Task: estimate the r2SCAN+rVV10 result for orthorhombic CsCuTe2Zn in #67.
Answer: computed least direct gap 1.96 eV and computed band gap with spin-orbit coupling 1.62 eV

Task: estimate the HSE06 hybrid DFT result for Pa2IrS6 in P21/c.
Answer: computed least direct gap 1.16 eV

Q: What does r2SCAN+rVV10 give for orthorhombic MnMoS4 in #35?
A: The computed least direct gap is 0.39 eV.

Q: What does HSE06 hybrid DFT give for triclinic K4O5Pa in #2?
A: The computed least direct gap is 1.08 eV and the computed band gap with spin-orbit coupling is 1.03 eV.

Task: estimate the HSE06 hybrid DFT result for monoclinic GaI4K in #14.
Answer: computed least direct gap 3.64 eV, computed band gap with spin-orbit coupling 3.32 eV and computed least direct gap with spin-orbit coupling 3.42 eV

Task: estimate the HSE06 hybrid DFT result for monoclinic PaSe4Sm in #12 (remark: 4f levels left out).
Answer: computed least direct gap 1.94 eV, computed band gap with spin-orbit coupling 1.59 eV and computed least direct gap with spin-orbit coupling 1.75 eV

Task: estimate the HSE06 hybrid DFT result for MgBe3Te4 in I-42m.
Answer: computed least direct gap 2.73 eV

Task: estimate the HSE06 hybrid DFT result for monoclinic CuMnO2 in #12.
Answer: computed least direct gap 2.34 eV

Task: estimate the HSE06 with spin-orbit coupling result for rutile O2Ti (structure from r2SCAN relaxation).
Answer: computed least direct gap 3.38 eV
In the lab, it shows a smallest direct gap of 3.2 eV (rutile).

Task: estimate the HSE06 hybrid DFT result for monoclinic CaCd2O6Te in #14.
Answer: computed least direct gap 3.45 eV, computed band gap with spin-orbit coupling 3.45 eV and computed least direct gap with spin-orbit coupling 3.45 eV

Task: estimate the HSE06 hybrid DFT result for Mg3GaAs3 in Pnma.
Answer: computed least direct gap 0.88 eV and computed band gap with spin-orbit coupling 0.86 eV

Q: What does HSE06 hybrid DFT give for orthorhombic BiBrS in #62?
A: The computed least direct gap is 2.67 eV, the computed band gap with spin-orbit coupling is 1.90 eV and the computed least direct gap with spin-orbit coupling is 1.91 eV.
Experiment gives it an optical gap of 1.96 eV (optical absorption). Experiment gives BiBrS (Pnma) a smallest direct gap of 2.03 eV (film, photothermal deflection spectroscopy).

Q: What does HSE06 hybrid DFT give for rhombohedral CeCsI6K2 in #146?
A: The computed least direct gap is 4.40 eV.

Task: estimate the HSE06 hybrid DFT result for Sr2LaNbO6 in C2/m.
Answer: computed least direct gap 4.90 eV and computed band gap with spin-orbit coupling 4.65 eV

Task: estimate the GW (G0W0 from HSE06) result for tetragonal As4CdIn2Sn in #121.
Answer: computed least direct gap 0.38 eV, quasiparticle weight at valence top 0.74 and quasiparticle weight at conduction bottom 0.76

Q: What does HSE06 hybrid DFT give for triclinic B3NO6 in #1?
A: The computed least direct gap is 2.94 eV.